Simulation summary

Q: What does r²SCAN+rVV10 give for the lithium lanthanum gallium selenide Li2LaGaSe4 (space group I-42m)?
A: The net magnetic moment μ is 0.0 μB/atom.

Task: estimate the PET-OMat-S (machine-learned potential) result for wurtzite beryllium selenide.
Answer: mean atomic volume 17 Å³ per atom

Task: estimate the r2SCAN result for the rubidium copper fluoride RbCuF6 (space group R-3).
Answer: ρ_calc 3.73 g cm⁻³, energy above the lowest-energy combination of other phases 36 meV atom⁻¹ and cohesive energy E_c 2.87 eV atom⁻¹

Q: What does r2SCAN give for the calcium mercury tungsten oxide Ca2HgWO6 (space group P21/c)?
A: The modulus of rigidity is 28 GPa and the modulus of elasticity is 78 GPa.

In experiments on Na4P2O7 (P212121), the volume is 13.09 Å³/atom (diffraction).
Q: What does r2SCAN give for Na4P2O7 (space group P212121)?
A: The mean atomic volume is 13 Å³ per atom.

Q: What does a learned potential, quasi-harmonic to first order, on a structure that the potential relaxed and DFT didn't give for Ir5Cu2SiB2 (space group P4/mbm)?
A: The average linear thermal expansion coefficient at 300 K (machine-learning potential) is 8.2 ppm/K, the average linear CTE (300–1000 K, MLIP) is 8.9 ppm/K, the Grüneisen γ (300 K, ML potential) is 2.27, the MLIP-predicted isochoric thermal pressure coefficient at 300 K is 6.81 MPa/K, the lattice thermal expansion coefficient (1/a)(da/dT) at 300 K with an ML potential is 8.6 ppm/K and the coefficient of thermal expansion in the b direction at 300 K calculated with a machine learning interatomic potential is 8.6 ppm/K.

Experiment gives MgAl2O4 (Fd-3m) at ambient pressure a volume of 9.45 Å³/atom (diffraction).
Task: estimate the rigid-ion Morse (force field) result for magnesium aluminum oxide spinel (space group Fd-3m) (at 1.5 GPa).
Answer: mean atomic volume 9 Å³ per atom

Task: estimate the PBE0 result for the silver niobium molybdenum oxide AgNbMoO6 (space group P-421m).
Answer: net magnetic moment μ 0.0 μB/atom

Q: What does r2SCAN give for FePt2Zn intermetallic (space group P4/mmm)?
A: The mean atomic volume is 14 Å³ per atom.

In the lab, TaSe2 (P63/mmc) shows a volume of 21.75 Å³/atom (diffraction).
Q: What does r2SCAN give for TaSe2 (tantalum(IV) selenide) (space group Fd-3m)?
A: The mean atomic volume is 22 Å³ per atom.

Task: estimate the PBE+D3(BJ) result for a free-standing 2D crystal of tantalum tungsten sulfide TaWS4 (space group Pmma) (4 layers).
Answer: energy of cleavage 0.6 J m⁻²

Q: What does r2SCAN give for the potassium titanium niobium oxide KTiNbO5 (space group Pnma)?
A: The formation energy is -3.0 eV atom⁻¹.

Q: What does PBE+D3(BJ) give for a neutral Se-on-S antisite defect in ordered GaSe0.75S0.25 (space group P3m1) (32-atom cell, from the pure elements)?
A: The defect formation energy is 0.3 eV.

Task: estimate the r2SCAN result for MgRh4Al3 intermetallic (space group Im-3m).
Answer: ρ_calc 7.95 g cm⁻³, energy above the lowest-energy combination of other phases 0 meV atom⁻¹ and DOS at the Fermi level 0.18 per eV per atom

Task: estimate the r²SCAN linear response, mean field result for the strontium copper oxide SrCu2O3 (space group Cmmm).
Answer: mean-field Néel temperature T_N from linear-response theory 476 K

Q: What does PBEsol give for Li2Mg2HgCd5 intermetallic (space group Amm2) (compare: elements)?
A: The GGA-PBEsol bandgap E_g is 0.00 eV.

Task: estimate the PBEsol result for delta-Al3Ni2 (at 2 GPa).
Answer: ρλ product along [001] 18.62 10⁻¹⁶ Ω m²

Q: What does r2SCAN give for BaCu3Te3 (space group P4/nmm)?
A: The ρ_calc is 6.73 g cm⁻³, the cohesive energy E_c is 3.47 eV atom⁻¹ and the DOS at the Fermi level is 0.092 per eV per atom.

When unstrained C (Fd-3m) is measured, the volume is 5.67 Å³/atom (diffraction).
Task: estimate the GFN1-xTB (tight binding) result for diamond (carbon) (+1.6% uniaxial strain along [001]).
Answer: mean atomic volume 6 Å³ per atom

Q: What does r2SCAN give for HfRuAl intermetallic (space group Pnma)?
A: The ρ_calc is 10.14 g cm⁻³, the energy above the lowest-energy combination of other phases is 90 meV atom⁻¹, the cohesive energy E_c is 6.08 eV atom⁻¹ and the DOS at the Fermi level is 0.54 per eV per atom.

Task: estimate the PBEsol+DMFT at 600 K with a fixed double counting, paramagnetic result for Ni13In9 intermetallic (space group C2/m).
Answer: DMFT gap in the paramagnetic phase 0.0 eV, DMFT mass renormalization 1.4, coefficient of the T-linear electronic heat capacity per formula unit in DMFT 37.6 mJ/(mol K²), max. local √⟨m_z²⟩ (DMFT) 0.99 Bohr magnetons and largest long-lived local moment of the paramagnet along a single axis from dynamical mean-field theory 0.1 Bohr magnetons

Q: What does HSE06 give for YBiCl6 (space group P-6)?
A: The theoretical band gap is 4.3 eV.

Task: estimate the optB86b-vdW result for NbSeI (space group F-43m) (remark: the magnetic order is undecided).
Answer: net magnetic moment μ 0.2 μB/atom

Task: estimate the r²SCAN+rVV10 result for the palladium niobium sulfide PdNb2S6 (space group C2/m).
Answer: plasma frequency anisotropy ω_p,max/ω_p,mid 2.7

Task: estimate the r²SCAN+rVV10 result for the bismuth tin sulfide Bi2Sn2S5 (space group P-3m1).
Answer: electron density-of-states effective mass 0.53 m_0, minimum directional electron effective mass 0.19 m_0, effective electron mass m_n* in the direction of largest mass 49.18 m_0, CB to CB+1 separation ΔE at the CBM k-point 1.11 eV, valence-band DOS effective mass 2.19 m_0 and effective hole mass m_h* along the direction of smallest mass 0.49 m_0

Q: What does r2SCAN give for Na2TlIrF6 (space group R3)?
A: The theoretical smallest direct band-gap energy E_g,dir is 2.78 eV.

Q: What does G0W0 from r²SCAN give for the thallium platinum fluoride Tl2PtF6 (space group P-3m1) (start: r²SCAN)?
A: The minimum direct G0W0 band gap (r2SCAN starting point) is 5.26 eV and the smallest vertical gap minus band gap by single-shot GW on r2SCAN orbitals is 0.03 eV.

Task: estimate the PET-OMAD-S (machine-learned potential) result for ordered CdSe0.5S0.5 (space group P-4m2).
Answer: polycrystalline shear wave velocity 1.684 km s⁻¹ and θ_D^el 190.0 K

Task: estimate the r2SCAN result for LaCoNi4 intermetallic (space group P-6m2).
Answer: ρ_calc 8.51 g cm⁻³, energy above the lowest-energy combination of other phases 68 meV atom⁻¹, cohesive energy E_c 4.68 eV atom⁻¹ and DOS at the Fermi level 0.86 per eV per atom

Q: What does LAK give for ordered Mg0.5Cd0.5Te (space group P-4m2)?
A: The hole conductivity effective mass (directional harmonic mean) is 0.349 m_0.

Q: What does r²SCAN+U+rVV10 give for V8O7F2 (space group R-3m)?
A: The ρ_calc is 5.04 g cm⁻³.

In experiments on TlI (Cmcm), the formation enthalpy is -123.8 kJ/mol (298 K).
Task: estimate the r²SCAN+rVV10 result for yellow thallous iodide.
Answer: formation energy -0.7 eV atom⁻¹